DFT results

Q: What does r2SCAN meta-GGA give for AgMg₁₆La₂ in R3m?
A: The elastic constant C11 is 79.3 GPa, the elastic constant C12 is 25.8 GPa, the elastic constant C13 is 17.9 GPa, the elastic constant C33 is 89.0 GPa, the elastic constant C44 is 25.1 GPa and the elastic constant C14 is -2.3 GPa.

Q: What does r2SCAN meta-GGA give for Rh₂YGe₂ in I4/mmm?
A: The 1D u_rms(Y) at 298 K is 0.084 angstrom, the 1D u_rms(Rh) at 298 K is 0.069 angstrom and the 1D u_rms(Ge) at 298 K is 0.071 angstrom.

Task: estimate the r²SCAN+U result for IrFeLi₄O₆ in C2 (remark: Some of its fitted couplings may be false, so none of these values can be relied on).
Answer: mean Fe spin moment together with the spin it induces in its surroundings 5 Bohr magnetons and mean Ir spin moment together with the spin it induces in its surroundings 2 Bohr magnetons

Experimentally, ZnGeAs2 (chalcopyrite, I-42d) has a band gap of 1.15 eV (at Γ) and a density of 5.32 g/cm³.
Task: estimate the HSE06 hybrid DFT result for zinc germanium diarsenide in P4̄m2.
Answer: computed lowest direct bandgap 0.19 eV, calculated density 5.26 g cm⁻³ and energy relative to competing phases 31 meV/atom

Task: estimate the HSE12s result for Pb₅C₂Ge₃ in R3m (4 GPa).
Answer: computed band gap Eg 0.0 eV

As measured, BiSI (Pnma) has a formation enthalpy of -121.7 kJ/mol (powder, 298 K, EMF of concentration cells).
Q: What does OFR2 give for demicheleite-(I) (bismuth thioiodide)?
A: The E_form is -0.5 eV per atom.

Task: estimate the r²SCAN+U result for MnOF in Imma.
Answer: valence-band separation Ev1 − Ev2 within the VBM spin channel 0.00 eV

Task: estimate the r2SCAN meta-GGA result for UCm2N4 in Pbam.
Answer: cell volume per atom 15 Å3/atom

Task: estimate the r2SCAN meta-GGA result for NiFe₂ in Pnma.
Answer: maximum ρλ over the transport axes 12.1 ×10⁻¹⁶ Ω m² and spin polarization P of the electric current 77 %

Q: What does r2SCAN meta-GGA give for Rh₃TiLa₂Ge₄ in P4̄m2?
A: The La 5d partial density of states at the Fermi level per eV per La atom is 0.61, the La 4f partial density of states at the Fermi level per eV per La atom is 0.11, the Ti 3d partial density of states at the Fermi level per eV per Ti atom is 1.32, the Rh 4d partial density of states at the Fermi level per eV per Rh atom is 0.64, the Ge 4s partial density of states at the Fermi level per eV per Ge atom is 0.039 and the Ge 4p partial density of states at the Fermi level per eV per Ge atom is 0.40.

Q: What does DFT (PBEsol) give for GaCoMn₂ in F4̄3m ((001)-plane biaxial strain: +2.4%) (remark: doubtful)?
A: The lowest zone-center optical phonon frequency (negative if imaginary) is 206.8 cm⁻¹.

Task: estimate the r2SCAN meta-GGA result for Cd3ZnSeTe3 in R3m (remark: without LO-TO splitting).
Answer: top zone-centre optical mode 212 cm⁻¹

Task: estimate the r2SCAN meta-GGA result for Tb2Ru3Ge5 in Ibam.
Answer: DOS at the Fermi level 0.14 per eV per atom

Task: estimate the r²SCAN with HSE06 band edges result for Pr on the Sc site in wolframite-type scandium orthotantalate in P2/c (growth conditions most conducive to defect formation) (remark: further charges may be stable).
Answer: defect formation energy at mid-gap 0.98 eV

Task: estimate the r2SCAN meta-GGA result for Au₅PtSr₆ in Cmmm.
Answer: unscreened plasma energy of the conduction electrons 5.52 eV, unscreened plasma energy (minimum over polarisation directions) 5.43 eV, lowest-energy plasmon 9.93 eV, solar energy absorption of an opaque layer 41 %, visible light transmittance of a 10 nm film 50 % and width of the photon-energy range with hyperbolic dispersion 0.00 eV

Task: estimate the HSE06 + SOC result for conduction-band electrons in SnBa₃TeS₄ in Cmcm.
Answer: peak relaxation-time-normalized power factor at 300 K 5.0 ×10¹⁰ W/(m K² s), peak relaxation-time-normalized power factor at 600 K 12 ×10¹⁰ W/(m K² s) and peak relaxation-time-normalized power factor at 900 K 21 ×10¹⁰ W/(m K² s)

Q: What does AFQMC on the volume (with the RPA's size correction and r²SCAN's curve) give for SnZrO₄ in Cmmm?
A: The AFQMC bulk modulus is 218.9 GPa and the AFQMC equilibrium volume is 12.36 Å3/atom.

Q: What does r2SCAN meta-GGA give for HfZr5 in P6/mmm?
A: The Fermi velocity vF (rms) is 0.42 ×10⁶ m/s, the ħω_ln is 15 meV, the Allen–Dynes root-mean-square phonon frequency ω2 is 16 meV, the product λ⟨ω²⟩ of electron-phonon coupling strength and mean-square phonon energy is 120 meV², the median phonon energy weighted by α²F(ω)/ω is 14 meV and the maximum phonon energy is 27 meV.

Q: What does r2SCAN meta-GGA give for TiV4Ru5 in P4/mmm?
A: The E_form is -0.4 eV per atom.

Q: What does r²SCAN+rVV10 give for BiY₄Se₃ in Cmmm?
A: The maximum ρλ over the transport axes is 27.2 ×10⁻¹⁶ Ω m².

Q: What does r2SCAN meta-GGA give for Sc6In2C in Fm-3m?
A: The volume-normalized absorption cross section of a small nanosphere in water (400–700 nm) is 17 μm²/μm³ and the volume-normalized absorption cross section of a small nanosphere in water (700–1350 nm) is 4.8 μm²/μm³.

Q: What does r²SCAN+U give for MnPtHfO6 in P42nm?
A: The ⟨q_Bader⟩(Mn) is 2.05 e, the ⟨q_Bader⟩(Pt) is 1.71 e, the ⟨q_Bader⟩(Hf) is 2.74 e and the ⟨q_Bader⟩(O) is -1.08 e.

Task: estimate the r²SCAN+rVV10 result for Cu₂AgCsCl₄ in I222.
Answer: zz component of the Cu electric-field-gradient tensor in its principal axis system -8.09 ×10²¹ V/m², Cu-site field-gradient asymmetry parameter 0.11, magnitude of CQ(Cu) 43.1 MHz, highest Cu NQR frequency 21.6 MHz, zz component of the Cl electric-field-gradient tensor in its principal axis system -7.94 ×10²¹ V/m² and Cl-site field-gradient asymmetry parameter 0.96

Task: estimate the r2SCAN meta-GGA result for Mg₂La₂Sb₂N in I4/mmm.
Answer: bulk modulus K 63 GPa

Task: estimate the r2SCAN meta-GGA result for InNaSe₂ in P3̄m1 ((0001)-plane biaxial strain: -2%).
Answer: computed band gap Eg 1.7 eV

Task: estimate the r2SCAN meta-GGA result for Au₆AgCu₂ in C2/m.
Answer: absorptive part ε2 of the interband dielectric function averaged from 800 to 2500 nm 13

Task: estimate the PET-OMat-S (machine-learned potential) result for CdCa₃ in Pm3̄m (remark: without LO-TO splitting).
Answer: top zone-centre optical mode 200 cm⁻¹

In the lab, bulk LiYF4 (scheelite, I41/a) shows a band gap of 10.3 eV (single crystal).
Task: estimate the HSE06 hybrid DFT result for the scheelite lithium yttrium tetrafluoride(001) surface (13.3 Å thick film).
Answer: computed Eg (direct) 9.089 eV

Q: What does r²SCAN+rVV10 give for PbRb₂SeS in P2₁/m?
A: The energy above hull (E_hull) is 16 meV/atom, the cohesive energy is 3.15 eV per atom, the calculated density is 4.22 g cm⁻³ and the E_form (SOC) is -1.019 eV per atom.

Q: What does r2SCAN meta-GGA give for Nb₂TaB₆ in P6/mmm?
A: The E_form is -0.7 eV per atom.

Q: What does PET-OMAD-S (machine-learned potential) give for Ru₂BaP₂ in I4/mmm (remark: without LO-TO splitting)?
A: The top zone-centre optical mode is 372 cm⁻¹.

Task: estimate the r2SCAN meta-GGA result for Ti₃NSe in Cmcm.
Answer: unscreened plasma energy of the conduction electrons 3.30 eV, unscreened plasma energy (minimum over polarisation directions) 2.73 eV, lowest-energy plasmon 20.65 eV, Q_LSP (−ε′/ε″) at 633 nm 0.11, solar energy absorption of an opaque layer 41 % and visible light transmittance of a 10 nm film 24 %